First-principles data

## RbCuCd3S4 in R3m
HSE06 hybrid DFT results
theoretical band gap: 1.13 eV

## monoclinic AgO
HSE06 hybrid DFT results
theoretical band gap: 0.87 eV
measured: band gap = 1.1 eV (upper end of a quoted experimental range)

## wurtzite GeC in P63mc, +1% biaxial strain in the (0001) plane
WC results
theoretical band gap: 2.16 eV

## ordered K0.5Na0.5ZnP in Pmma
HSE06 hybrid DFT results
theoretical band gap: 1.62 eV

## AgAu2RhO4 in C2/m
DFT (PBEsol) results
theoretical band gap: 0.00 eV

## Tl2Ag2ThTe4 in C2/m
r2SCAN+rVV10 results
theoretical band gap: 1.08 eV

## LiNiOS in R3m, at p = 4 GPa
DFT (PBE) results
theoretical band gap: 0.00 eV

## KBaVO4 in P-3m1
r2SCAN meta-GGA results
theoretical band gap: 4.32 eV

## La2O2Te in I4/mmm
HSE06 hybrid DFT results
theoretical band gap: 2.77 eV

## HgSCN in Pnnm
HSE06 hybrid DFT results
theoretical band gap: 2.53 eV

## Ba5Ga5Bi in P-6m2
r2SCAN meta-GGA results
theoretical band gap: 0.00 eV

## ScAl3 in Pm-3m, at the lattice parameters of LiAl3
r2SCAN meta-GGA results
theoretical band gap: 0.00 eV

## Zr5C2N3 in C2/m
DFT (PBE) results
theoretical band gap: 0.00 eV

## rock-salt CaO in Fm-3m
DFT-LDA results
theoretical band gap: 3.47 eV
measured: band gap = 6.9 eV (rocksalt)

## CaCd2Br6 in P-31m
HSE06 hybrid DFT results
theoretical band gap: 4.29 eV

## half-Heusler ZrPdSn
HSE06 hybrid DFT results
theoretical band gap: 0.66 eV

## YCrSiO5 in C2/c
r2SCAN+U results
theoretical band gap: 2.94 eV

## YbPt2 in P6/mmm
r2SCAN meta-GGA results
theoretical band gap: 0.00 eV

## BaPdH6 in R-3m
r2SCAN meta-GGA results
theoretical band gap: 2.47 eV

## ICl3 in P-1
HSE06 hybrid DFT results
theoretical band gap: 2.49 eV

## PbCl2-type BaBr2
HSE06@PBE results
theoretical band gap: 5.35 eV

## ordered ZrS1.5Se0.5, atomically thin sheet, ε_biax = +0.8% in plane
HSE06 hybrid DFT results
theoretical band gap: 1.80 eV

## RbOCN in R3m
DD-r2SCANH with spin-orbit coupling results
theoretical band gap: 8.49 eV

## SnP3 in R-3m
DFT (PBEsol) results
theoretical band gap: 0.00 eV

## SrBr2F in I4/mmm
HSE06 hybrid DFT results
theoretical band gap: 3.01 eV

## LiBC2O6 in C2
PBE0 results
theoretical band gap: 8.68 eV

## Li2WO3(TeO3) in R3
DD-r2SCANH with spin-orbit coupling results
theoretical band gap: 5.19 eV

## SrSnZr2O6 in P4/mmm
WC results
theoretical band gap: 2.85 eV

## CaBrCl in Pmn21
DFT (PBE) results
theoretical band gap: 4.55 eV

## Hf2AsON in P3m1
r2SCANh results
theoretical band gap: 0.38 eV

## LaThBeSi3 in Imm2
r2SCAN+rVV10 results
theoretical band gap: 0.00 eV

## Pb2Sn2TeSSe2 in P4/mmm, -0.75% biaxial strain in the (100) plane
DFT (PBEsol) results
theoretical band gap: 0.00 eV